Experimental results

Researchers measured TeO2 (P41212, Z = 4, diffraction) and found that its cell volume is 176 Å³.
Researchers measured Y2S3 (P21/m, Z = 6, 293 K, diffraction) and found that its cell volume is 707 Å³.
Researchers measured MnF2 (rutile, P42/mnm, Z = 2) and found that its cell volume is 78.27 Å³.
Researchers measured FeS2 (pyrite, Pa-3, 12 atoms per cell, natural mineral, XRD Rietveld) and found that its cell volume is 158.4 Å³.
Researchers measured PuZn2 (Cu2Mg type, Fd-3m, 24 atoms per cell, Pu-rich limit) and found that its cell volume is 467.3 Å³.
When BiSe (halite, Fm-3m, Z = 4, 298 K) is measured, the cell volume is 214.9 Å³.
Researchers measured La2O3 (D5_2 type, P-3m1, Z = 1) and found that its cell volume is 82.55 Å³.
Researchers measured BaMn2As2 (ThCr2Si2-type tetragonal, I4/mmm, 10 atoms per cell, powder X-ray diffraction) and found that its cell volume is 233.1 Å³.
Researchers measured Nb3Sn (β-W type, Pm-3n, 8 atoms per cell, sintered at 1190 C) and found that its cell volume is 148.1 Å³.
When NdTe3 (Ama2, Z = 4, diffraction) is measured, the cell volume is 490.3 Å³.
Researchers measured HgS (cinnabar, P3121, 6 atoms per cell) and found that its cell volume is 141.3 Å³.
When LuMnO3 (P63cm, 30 atoms per cell, 300 K, neutron powder diffraction) is measured, the cell volume is 359.9 Å³.
When FeCl2 (CdCl2 type, R-3m, hexagonal axes, Z = 3, X-ray powder diffraction) is measured, the cell volume is 194.8 Å³.
When EuIn2As2 (hexagonal, P63/mmc, Z = 2, single crystal, 150 K, single-crystal X-ray diffraction) is measured, the cell volume is 273.6 Å³.
When MnAs (NiAs type, P63/mmc, 4 atoms per cell, 293 K) is measured, the cell volume is 67.84 Å³.
When NbMnSi (Fe2P type, P-62m, 9 atoms per cell, 293 K) is measured, the cell volume is 126.7 Å³.
When Li2Ca2Si2O7 (P6122, Z = 6, 295 K, diffraction) is measured, the cell volume is 928.1 Å³.
Researchers measured ZrFe2 (C36, P63/mmc, Z = 8) and found that its cell volume is 344.1 Å³.
Researchers measured Ca3Fe2Si3O12 (garnet, Ia-3d, Z = 8, 298 K, X-ray diffraction) and found that its cell volume is 1749 Å³.
When YInO3 (P63cm, 30 atoms per cell, powder X-ray diffraction) is measured, the cell volume is 417.6 Å³.
Researchers measured Sc4Co7Ge6 (U4Re7Si6 type, Im-3m, Z = 2) and found that its cell volume is 483.7 Å³.
Researchers measured CaGa2P2 (hexagonal, P63/mmc, Z = 2, single crystal, 200 K) and found that its cell volume is 207.6 Å³.
When C4H6S (Cmce, 88 atoms per cell, 293 K, diffraction) is measured, the cell volume is 861.8 Å³.
Researchers measured Rh (fcc, Fm-3m, 4 atoms per cell, 293 K, X-ray diffraction) and found that its cell volume is 54.69 Å³.
When Sb8Te3 (R-3m, hexagonal axes, Z = 3, powder, 90 K, diffraction) is measured, the cell volume is 1010 Å³.
Researchers measured V3O5 (P2/c, 32 atoms per cell, diffraction) and found that its cell volume is 327.6 Å³.
When MgGd (CsCl type, Pm-3m, Z = 1) is measured, the cell volume is 55.66 Å³.
When Pr5Co19B6 (P6/mmm, 30 atoms per cell, diffraction) is measured, the cell volume is 376.9 Å³.
When SiC (21R, R3m, hexagonal axes, Z = 21) is measured, the cell volume is 434.2 Å³.
Researchers measured C9H10O2 (P-1, Z = 2, 293 K, diffraction) and found that its cell volume is 378.4 Å³.
Researchers measured Bi2Te3 (R-3m, hexagonal axes, 15 atoms per cell, diffraction) and found that its cell volume is 502.8 Å³.
Researchers measured V3H6C5NO7 (P21, 44 atoms per cell, 296 K, diffraction) and found that its cell volume is 507.5 Å³.